germanium containing 10^18.65 aluminum atoms per cm³, grown in a 10^−1.5 bar hydrogen atmosphere at 900 °C and then heat-treated at 725 °C / VASP (PBEsol with hybrid band edges) (remark: in holes, at the solubility limit) / log10 doping limit (cm⁻³) 20.46
A15 Mo3Al (space group Pm-3n) / linear response in PBEsol / dimensionless e-ph coupling constant 0.29
ordered PbTe0.5Se0.5 (space group P4/mmm) / GFN1-xTB (tight binding) / volume 28.2 Å³ per atom
O5 Tl4 U1 (space group I4/m) / r2SCAN / volume 19.7 Å³ per atom
Ho2TcAl (space group Fm-3m) / r2SCAN (remark: 4f moments left out) / magnetic moment per atom 0.00 Bohr magnetons per atom
AcPdSn (space group Pnma) / PBEsol, at 300 K with vibrations / vibrationally corrected PBEsol equilibrium volume at room temperature 25.58 Å³ per atom
NaOH·H2O (space group Pmm2) / r²SCAN+rVV10 / theoretical density 1.87 g/cm3 / decomposition energy (negative if stable) 56 meV per atom / cohesive energy E_c 3.55 eV atom⁻¹; vs observed: NaOH(H2O) (Pbca): density = 1710 kg/m³
beta-tin Ge (space group I41/amd) / LDA / volume 17.9 Å³ per atom; vs observed: Ge (Fd-3m): volume = 22.63 Å³/atom (298 K, diffraction)
ordered AlAs0.5Sb0.5 (space group P-4m2), under biaxial strain of +1% in the (001) plane / PBEsol / length of lattice vector a 4.225 Å / unit-cell edge length c 5.861 Å / theoretical density 3.979 g/cm3 / mean nearest-neighbour distance 2.541 Å / minimum first-shell coordination distance d_min of Al 2.510 Å / distance from Al to its farthest first-shell neighbor 2.635 Å
ordered Al0.75Ga0.25Sb (space group P-43m), under biaxial strain of +1% in the (001) plane / PET-OMAD-S (machine-learned potential) / volume 29.3 Å³ per atom
Sr2ZnN2 (space group I4/mmm), +2.25% biaxial strain in the (001) plane / RPBE / average electron effective mass 0.34 m_0
HfZrC2 (space group P4/mmm), on the lattice of HfTaC2 / PBEsol / calculated energy band gap 0.00 eV
Co1 F4 Rb1 (space group P4/mbm) / r²SCAN+U / theoretical density 4.06 g/cm3
ZrPdSn (space group F-43m) / GW (G0W0 from PBE) / calculated direct gap E_g,dir 1.587 eV
NaBiW2O8 (space group I-4) / HSE06 / calculated energy band gap 4.15 eV; vs observed: NaBiW2O8 (alloy, I41/a): band gap = 3.47 eV (optical absorption)
α′-Ag3In (space group Pm-3m), -1.5% biaxial strain in the (001) plane, other dimensions held / PBEsol / electron-phonon resistivity at 300 K 4.5 micro-ohm cm
Fe1 O3 Rb2 (space group Cmcm) / r²SCAN+U / theoretical density 3.79 g/cm3
As in Si(001) at +4% strain under I at Δμ = −0.46 eV / our DFT code (LDA) / γ 0.598 J/m² / clearing chemical potential -1.23 eV / surface stress (mean) -0.0461 N/m / distance from a phase boundary 0.72 eV
Hg3SnF6 (space group R-3) / rev-vdW-DF2 / ΔE_f -1.78 eV atom⁻¹
KVBr3 (space group P63/mmc) / r²SCAN+U / calculated energy band gap 3.15 eV
Ta3Ru2CuSn3 (space group Cc), (11-1) surface / r2SCAN (remark: may be polar) / surface energy per unit area 1.86 J/m²
Sr2Zn2HfN4 (space group R-3m) / HSE06 / calculated smallest direct band-gap energy E_g,dir 2.45 eV
NaLiZnBr4 (space group I-4) / r²SCAN+rVV10 / ΔE_f -1.41 eV atom⁻¹
F6 K2 Si1 (space group P-3m1) / r2SCAN / theoretical density 3.06 g/cm3 / decomposition energy (negative if stable) -77 meV per atom / cohesive energy E_c 4.71 eV atom⁻¹; vs observed: F6 K2 Si1 (cubic, Fm-3m): density = 2.67 g/cm³ (290 K)